Calculated properties

AcCu3Li4F12 (Im-3) / HSE06 / theoretical bandgap: 0.0 eV
CoUBa2O6 (Fm-3m) / HSE06 (remark: doubtful) / theoretical bandgap: 0.0 eV
ThNaCsCl6 (P-31c) / HSE06 / theoretical bandgap: 6.8 eV
ZnAg2I4 (Aem2) / HSE06 / theoretical bandgap: 2.5 eV
V2MgBa2O8 (R-3m) / DD-r2SCANH / theoretical bandgap: 6.5 eV
NbRb6P4 (P6_3mc) / HSE06 / theoretical bandgap: 0.0 eV
half-Heusler PtMgSb (F-43m) / r2SCAN / theoretical bandgap: 0.0 eV
SrSbO3 (P21/c) / HSE06 / theoretical bandgap: 2.0 eV
NiZnMg14O16 (Pmmm) / HSE06 / theoretical bandgap: 5.1 eV
SnTlI3 (R-3) / HISS / theoretical bandgap: 3.1 eV
SnPbMg2Se4 (P2/m), on the lattice of Mg2PbSnS4 / HSE06 / theoretical bandgap: 0.4 eV
Y2Cu4ZnSi3 (P-4m2) / r2SCAN / theoretical bandgap: 0.0 eV
ZnHgSi2As4 (I-4) / G0W0 with spin-orbit coupling / theoretical bandgap: 1.5 eV
Ti5Li11O16 (P-1) / HSE06 / theoretical bandgap: 4.6 eV
Al4AsSbBi2 (P2/m), at 2 GPa / PBEsol / theoretical bandgap: 0.0 eV
Cu3K2RbSb2 (R-3m), on the lattice of RbK2Cu3As2 / HSE06 / theoretical bandgap: 1.6 eV
PtSc4Ge3 (Pmm2) / HSE06 / theoretical bandgap: 0.0 eV
YV0.625Al0.375O3 (Pnma), random substitutional alloy / HSE06 / theoretical bandgap: 2.5 eV
C7H6O2 (P2_1/c) / HSE06 / theoretical bandgap: 3.9 eV
C16H14N4S2 (Pc) / HSE06 / theoretical bandgap: 3.9 eV
In3AlP4 (Pm) / HSE06 / theoretical bandgap: 1.9 eV; vs observed: In3AlP4 (alloy, P63mc): band gap 2.05 eV (nanostructure, 300 K, cathodoluminescence)
KICl4 (I4/mcm) / HSE06 / theoretical bandgap: 3.4 eV
Na2HAsO4 (P21) / HSE06 / theoretical bandgap: 5.7 eV
Hf2CdZnMg2O8 (Imm2) / r2SCAN+D3(BJ)-ATM / theoretical bandgap: 3.6 eV